DFT results

Compound	Symmetry	Case	experiment	Functional	Remark	Result
TaW₂Nb₂	I4/mmm, #139	-	-	BEEF-vdW	-	density of states within about 0.2 eV of the Fermi level 0.901 states/eV per atom
Zn₂VN₃	Cmc2₁, #36	-	-	DFT (r2SCAN)	-	electronic permittivity 8.07; ionic permittivity 8.16; refractive index 2.84; birefringence 0.135; reflectance below the gap 0.230; electronic polarisability 11.5 Å³ per formula unit
Cs₂PbZn₂Se₃S	Cm, #8	-	-	hybrid DFT (HSE06)	-	lowest optical phonon at the zone centre (negative if imaginary) 37.04 cm⁻¹
AgMgRhF₆	P3̄1c, #163	-	-	DFT (r2SCAN)	-	vibrational free energy (50 K) 52 meV/atom; vibrational free energy (100 K) 50 meV/atom; vibrational free energy (200 K) 36 meV/atom; vibrational free energy (298 K) 15 meV/atom; vibrational free energy (600 K) -90 meV/atom; vibrational free energy (1000 K) -287 meV/atom
vanadium hemicarbide (V₂C)	P3̄1m, #162	-	V2C (Pbcn): volume = 10.99 Å³/atom (diffraction)	AM05	-	volume 10.6 Å³ per atom
Ge4C	R3m	-	-	optB88-vdW	-	volume 19.7 Å³ per atom
terbium monoarsenide (TbAs)	Fm3̄m, #225	free holes	-	r²SCAN+SOC	The undoped crystal's own electrons and holes change the coefficient by 10 μV/K or more up to 10²⁰ per cm³ at 300 K, up to 10²¹ at 600 K and up to 10²¹ at 900 K, and the second set's often at heavier doping and lower temperature too. Those values, of which some even have their sign reversed, hang on the overlap, and on giving electrons and holes the same relaxation time. r2SCAN can close a real gap. In the DFT code and without spin-orbit coupling, HSE06 gives these bands no gap	Seebeck coefficient at 600 K (doping 1e+18 per cm³) -14 μV/K; Seebeck coefficient at 600 K (doping 1e+19 per cm³) -13 μV/K; Seebeck coefficient at 600 K (doping 1e+20 per cm³) -11 μV/K; Seebeck coefficient at 600 K (doping 1e+21 per cm³) 22 μV/K
Sc₆TeO₁₂	R3̄, #148	-	-	HSE06+BSE	-	binding energy of the lowest direct exciton 0.922 eV; refractive index at 589 nm with excitons 2.086
lutetium stannate (Lu₂Sn₂O₇)	C2/m, #12	-	-	PBEsol+D3(BJ)	-	mean electron effective mass 0.38 electron masses
TbPtSb	F-43m	Se on Sb's site, in the growth that favours it most	-	r²SCAN with HSE06 band edges	further charges may be stable	formation energy with Fermi level at valence band top (charge +1) 1.19 eV; formation energy with Fermi level at valence band top (charge 0) 2.00 eV
K₂Fe(PO₄)₂	P3̄, #147	-	-	r²SCAN+U	-	Curie Weiss temperature 149 K
LaTiAsO₂(112) slab	Cmcm, #63	O-terminated, with La beneath	-	DFT (r2SCAN)	-	tensile surface stress averaged over directions 1.0 N/m
dirhodium trioxide(II)	-	Rh interstitial	-	hybrid DFT (HSE06)	-	transition level above valence band (+2/+1) 0.45 eV; transition level below conduction band (+2/+1) 2.09 eV; transition level above valence band (+1/0) 1.49 eV; transition level below conduction band (+1/0) 1.05 eV
HfCr₂C₂	R3̄m, #166	-	-	MACE-MPA-0 (machine-learned potential)	-	lowest optical phonon at the zone centre (negative if imaginary) 153.7 cm⁻¹
Mg3PtPd2	P4/mmm	-	-	DFT (LDA)	doubtful: it includes the strain energy of another functional's geometry	formation energy -0.76 eV per atom
C₁₁H₁₂ClN₃S₂	P1̄, #2	-	-	r²SCAN+rVV10 shifted to the HSE06 gap	-	refractive index at long wavelengths 1.91; electronic permittivity 3.64; refractive index at 589 nm 2.00; birefringence at long wavelengths 0.566; birefringence at 589 nm 0.716; Abbe number 11